Task: estimate the r2SCAN, harmonic result for Zr₂As₃Se (P4mm).
Answer: minimum optical phonon frequency at q = 0 (r2SCAN, imaginary given as negative) 104 1/cm, highest optical phonon frequency at the Gamma point calculated with r2SCAN without LO/TO splitting 235 1/cm, minimum r2SCAN phonon frequency at cell-doubling zone-boundary points (negative if imaginary) 55 1/cm, max. imag. phonon freq. (r2SCAN, listed as negative, 0 if none) 0 1/cm, highest r2SCAN phonon frequency 235 1/cm and mean vibrational frequency from the r²SCAN functional 163 1/cm

Task: estimate the r2SCAN+rVV10, harmonic result for ZnBeO₂ (Pna2₁).
Answer: minimum optical phonon frequency at q = 0 (r2SCAN, imaginary given as negative) 128 1/cm, highest optical phonon frequency at the Gamma point calculated with r2SCAN without LO/TO splitting 822 1/cm, minimum r2SCAN phonon frequency at cell-doubling zone-boundary points (negative if imaginary) 98 1/cm, max. imag. phonon freq. (r2SCAN, listed as negative, 0 if none) 0 1/cm, highest r2SCAN phonon frequency 924 1/cm and mean vibrational frequency from the r²SCAN functional 468 1/cm

Q: What does r2SCAN, harmonic give for Ba₂SrAu₂Al₂O₅ (I2₁2₁2₁) (element: Au)?
A: The minimum optical phonon frequency at q = 0 (r2SCAN, imaginary given as negative) is 32 1/cm, the highest optical phonon frequency at the Gamma point calculated with r2SCAN without LO/TO splitting is 833 1/cm, the minimum r2SCAN phonon frequency at cell-doubling zone-boundary points (negative if imaginary) is 14 1/cm, the max. imag. phonon freq. (r2SCAN, listed as negative, 0 if none) is 0 1/cm, the highest r2SCAN phonon frequency is 844 1/cm and the mean vibrational frequency from the r²SCAN functional is 286 1/cm.

Q: What does r2SCAN+rVV10, harmonic give for tellurium(VI) oxide (R3̄c)?
A: The minimum optical phonon frequency at q = 0 (r2SCAN, imaginary given as negative) is 227 1/cm, the highest optical phonon frequency at the Gamma point calculated with r2SCAN without LO/TO splitting is 849 1/cm, the minimum r2SCAN phonon frequency at cell-doubling zone-boundary points (negative if imaginary) is 95 1/cm, the max. imag. phonon freq. (r2SCAN, listed as negative, 0 if none) is 0 1/cm, the highest r2SCAN phonon frequency is 878 1/cm and the mean vibrational frequency from the r²SCAN functional is 424 1/cm.

Q: What does r2SCAN, harmonic give for ThNi₂Ir₃ (P6/mmm)?
A: The minimum optical phonon frequency at q = 0 (r2SCAN, imaginary given as negative) is 44 1/cm, the highest optical phonon frequency at the Gamma point calculated with r2SCAN without LO/TO splitting is 294 1/cm, the minimum r2SCAN phonon frequency at cell-doubling zone-boundary points (negative if imaginary) is 41 1/cm, the max. imag. phonon freq. (r2SCAN, listed as negative, 0 if none) is 0 1/cm, the highest r2SCAN phonon frequency is 310 1/cm and the mean vibrational frequency from the r²SCAN functional is 149 1/cm.

Task: estimate the r2SCAN, harmonic result for SrNiN (P4₂/mmc).
Answer: minimum optical phonon frequency at q = 0 (r2SCAN, imaginary given as negative) 102 1/cm, highest optical phonon frequency at the Gamma point calculated with r2SCAN without LO/TO splitting 758 1/cm, minimum r2SCAN phonon frequency at cell-doubling zone-boundary points (negative if imaginary) 49 1/cm, max. imag. phonon freq. (r2SCAN, listed as negative, 0 if none) 0 1/cm, highest r2SCAN phonon frequency 789 1/cm and mean vibrational frequency from the r²SCAN functional 288 1/cm

Experiment gives HfO2 (P21/c) a highest zone-centre phonon of 773 cm⁻¹ (Raman scattering).
Q: What does r2SCAN, harmonic give for monoclinic hafnium dioxide?
A: The minimum optical phonon frequency at q = 0 (r2SCAN, imaginary given as negative) is 112 1/cm, the highest optical phonon frequency at the Gamma point calculated with r2SCAN without LO/TO splitting is 770 1/cm, the minimum r2SCAN phonon frequency at cell-doubling zone-boundary points (negative if imaginary) is 78 1/cm, the max. imag. phonon freq. (r2SCAN, listed as negative, 0 if none) is 0 1/cm, the highest r2SCAN phonon frequency is 803 1/cm and the mean vibrational frequency from the r²SCAN functional is 368 1/cm.

Task: estimate the r2SCAN, harmonic result for orthorhombic perovskite calcium titanium trioxide.
Answer: minimum optical phonon frequency at q = 0 (r2SCAN, imaginary given as negative) -33 1/cm, highest optical phonon frequency at the Gamma point calculated with r2SCAN without LO/TO splitting 813 1/cm, minimum r2SCAN phonon frequency at cell-doubling zone-boundary points (negative if imaginary) 50 1/cm, max. imag. phonon freq. (r2SCAN, listed as negative, 0 if none) -33 1/cm and highest r2SCAN phonon frequency 813 1/cm